DFT results

W3Mn20C6 [R-3m]; DFT-r2SCAN; electrons per atom (filled shells, W 5d): 5.0; band centre from the Fermi level (filled shells, W 5d): -2.97 eV; electrons per atom (filled shells, Mn 3d): 5.7; band centre from the Fermi level (filled shells, Mn 3d): -2.58 eV; electrons per atom (filled shells, C 2p): 3.5; band centre from the Fermi level (filled shells, C 2p): -5.20 eV
PtGeSe3 [C2/m]; r²SCAN + spin-orbit coupling (remark: The undoped crystal's own electrons and holes change the coefficient by 10 μV/K or more up to 10¹⁸ per cm³ at 900 K, and the second set's often at heavier doping and lower temperature too. Those values hang on the gap, and on giving electrons and holes the same relaxation time. r2SCAN usually makes a gap too narrow. HSE06 gives these bands a gap of 1.34 eV); undoped Seebeck coefficient (600 K): -309 μV/K; undoped Seebeck coefficient (900 K): -240 μV/K
Sr2ZnSbP [P21/m]; r²SCAN + spin-orbit coupling (remark: The undoped crystal's own electrons and holes change the coefficient by 10 μV/K or more up to 10¹⁸ per cm³ at 900 K, and the second set's often at heavier doping and lower temperature too. Those values hang on the gap, and on giving electrons and holes the same relaxation time. r2SCAN usually makes a gap too narrow. HSE06 gives these bands a gap of 0.97 eV); undoped Seebeck coefficient with scattering by density of states (600 K): 561 μV/K; undoped Seebeck coefficient with scattering by density of states (900 K): 378 μV/K
Zn5TeSe4 [R3m]; DFT-r2SCAN; vibrational free energy (50 K): 26 meV/atom; vibrational free energy (100 K): 21 meV/atom; vibrational free energy (200 K): -1 meV/atom; vibrational free energy (298 K): -35 meV/atom; vibrational free energy (600 K): -181 meV/atom; vibrational free energy (1000 K): -435 meV/atom
SrCu4P2 [P42/mnm]; DFT-r2SCAN; mean Bader basin volume (Sr): 15.9 Å³; mean Bader basin volume (Cu): 12.7 Å³; mean Bader basin volume (P): 19.2 Å³
BaYAuTe3 [Pnma]; r²SCAN+rVV10; calculated least direct gap with spin-orbit coupling: 0.70 eV
YIrBN [P4/nmm]; DFT-r2SCAN; reflectance (450 nm): 32 %; reflectance (550 nm): 37 %; reflectance (633 nm): 42 %; reflectance (650 nm): 43 %
Ba7Ti2Ta4O21 [R-3m], temperature: 600 K; DFT-r2SCAN; median free path (heat carriers): 9.3 nm; median speed (heat carriers): 2.5 km/s; median lifetime (heat carriers): 3.7 ps
keatite (SiO2), -1.5% strain applied along the [001] axis; DFT-HSE06; calculated smallest direct gap: 7.509 eV [measured: unstrained SiO2 (P42/mnm): optical gap 8.75 eV (single crystal, 290 K, optical absorption threshold)]
D011 NiAl3; r²SCAN, at 300 K with vibrations; volume at 300 K with vibrations by r2SCAN: 14.51 Å³ per atom
Ca2GeSe4 [Pnma]; DFT-HSE06; calculated band gap: 2.77 eV
Zr3Pd2Zn7 [R-3m]; DFT-r2SCAN; mean Bader charge (Zr): 1.29 e; mean Bader charge (Pd): -0.87 e; mean Bader charge (Zn): -0.30 e
VIr/Si(111) contact; DFT-r2SCAN; interface energy: 0.18 J/m²
tolovkite (IrSbS) [P213]; DFT-HSE06; lattice constant a: 6.036 Å; density: 10.45 g/cm³; mean distance to the nearest neighbour: 2.463 Å; shortest distance between two atoms: 2.450 Å [measured: a = 6.027 Å (tolovkite), density 10.5 g/cm³ (tolovkite, calculated from X-ray cell)]
K3NaVCl6 [R-3c]; r²SCAN+U+rVV10; field gradient Vzz (K): -0.87 ×10²¹ V/m²; field gradient's asymmetry (K): 0.70; quadrupole coupling size (K): 1.27 MHz; highest NQR line (K): 0.684 MHz; field gradient Vzz (Na): -0.59 ×10²¹ V/m²; field gradient's asymmetry (Na): 0.00
2H-CuGaO2; PET-OMAD-S (machine-learned potential); shear modulus (Hill average): 55.42 GPa; Young's modulus (Hill average): 149.3 GPa; energy relative to the R-3m structure: 0.16 meV/atom; Poisson's ratio (Hill average): 0.347; longitudinal speed of sound in a polycrystal: 6.130 km/s; transverse speed of sound in a polycrystal: 2.968 km/s